First-principles data

PBEsol+SOC gives Ir3Ge7-type Mo3Sb7 a superconducting energy gap of 1.2 meV, a relative spread of SC gap values of 14 %, a London penetration depth λL of 140 nm, a superconducting coherence length of 17 nm, an electronic specific heat coefficient γ including electron-phonon enhancement of 44 mJ/(K² mol of formula units) and an electronic density of states N(EF) for both spin directions of 0.99 per eV per atom. In experiments on it, the Sommerfeld coefficient is 31.8 mJ/(mol K²) (in the slightly tetragonal phase below 53 K, from 2.8 to 7.7 K, by heat capacity, on a single crystal). r2SCAN predicts that tetragonal CaPd2P2 [I4/mmm] has a superconducting energy gap of 0.12 meV, a relative spread of SC gap values of 86 %, a London penetration depth λL of 47 nm, a superconducting coherence length of 830 nm, an electronic specific heat coefficient γ including electron-phonon enhancement of 6.0 mJ/(K² mol of formula units) and an electronic density of states N(EF) for both spin directions of 0.35 per eV per atom. Experimentally, it has a Sommerfeld coefficient of 6.2 mJ/(mol K²) (by low-temperature heat capacity, on a single crystal). PBEsol+SOC gives β-Sn [I41/amd] a superconducting energy gap of 0.44 meV, a relative spread of SC gap values of 44 %, a London penetration depth λL of 29 nm, a superconducting coherence length of 360 nm, an electronic specific heat coefficient γ including electron-phonon enhancement of 1.9 mJ/(K² mol of formula units) and an electronic density of states N(EF) for both spin directions of 0.47 per eV per atom. Experiment gives it a Sommerfeld coefficient of 1.78 mJ/(mol K²) (from the heat capacity). r2SCAN predicts that Heusler Ni2ZrGa [Fm-3m] has a superconducting energy gap of 1.8 meV, a relative spread of SC gap values of 38 %, a London penetration depth λL of 78 nm, a superconducting coherence length of 14 nm, an electronic specific heat coefficient γ including electron-phonon enhancement of 21 mJ/(K² mol of formula units) and an electronic density of states N(EF) for both spin directions of 0.79 per eV per atom. Measurements on Ni2ZrGa (Fm-3m) find a Sommerfeld coefficient of 17.32 mJ/(mol K²) (Heusler). r2SCAN gives Ni2TiAl [Fm-3m] a superconducting energy gap of 0.43 meV, a relative spread of SC gap values of 57 %, a London penetration depth λL of 58 nm, a superconducting coherence length of 100 nm, an electronic specific heat coefficient γ including electron-phonon enhancement of 12 mJ/(K² mol of formula units) and an electronic density of states N(EF) for both spin directions of 0.81 per eV per atom. When Ni2TiAl (Fm-3m) is measured, the Sommerfeld coefficient is 13.368 mJ/(mol K²) (Heusler). r2SCAN gives hexagonal LaPtIn [P-62m] a superconducting energy gap of 0.23 meV, a relative spread of SC gap values of 21 %, a London penetration depth λL of 77 nm, a superconducting coherence length of 200 nm, an electronic specific heat coefficient γ including electron-phonon enhancement of 8.9 mJ/(K² mol of formula units) and an electronic density of states N(EF) for both spin directions of 0.79 per eV per atom. Experimentally, LaPtIn (P-62m) has a Sommerfeld coefficient of 7.35 mJ/(mol K²) (at a low temperature, from the heat capacity, on a polycrystal). r2SCAN predicts that C40 TaSi2 [P6222] has a superconducting energy gap of 0.041 meV, a London penetration depth λL of 63 nm, a superconducting coherence length of 1800 nm, an electronic specific heat coefficient γ including electron-phonon enhancement of 2.9 mJ/(K² mol of formula units), an electronic density of states N(EF) for both spin directions of 0.30 per eV per atom and a ħΩ_p of 3.7 eV. As measured, it has a Sommerfeld coefficient of 3.21 mJ/(mol K²) (low-temperature specific heat) and a plasma energy of 3.45 eV (optical). PBEsol+SOC predicts that Cu3Au-type Pt3In has a superconducting energy gap of 0.018 meV, a London penetration depth λL of 60 nm, a superconducting coherence length of 3000 nm, an electronic specific heat coefficient γ including electron-phonon enhancement of 9.5 mJ/(K² mol of formula units), an electronic density of states N(EF) for both spin directions of 0.73 per eV per atom and a ħΩ_p of 3.9 eV. As measured, it has a Sommerfeld coefficient of 8.28 mJ/(mol K²) (Cu3Au type).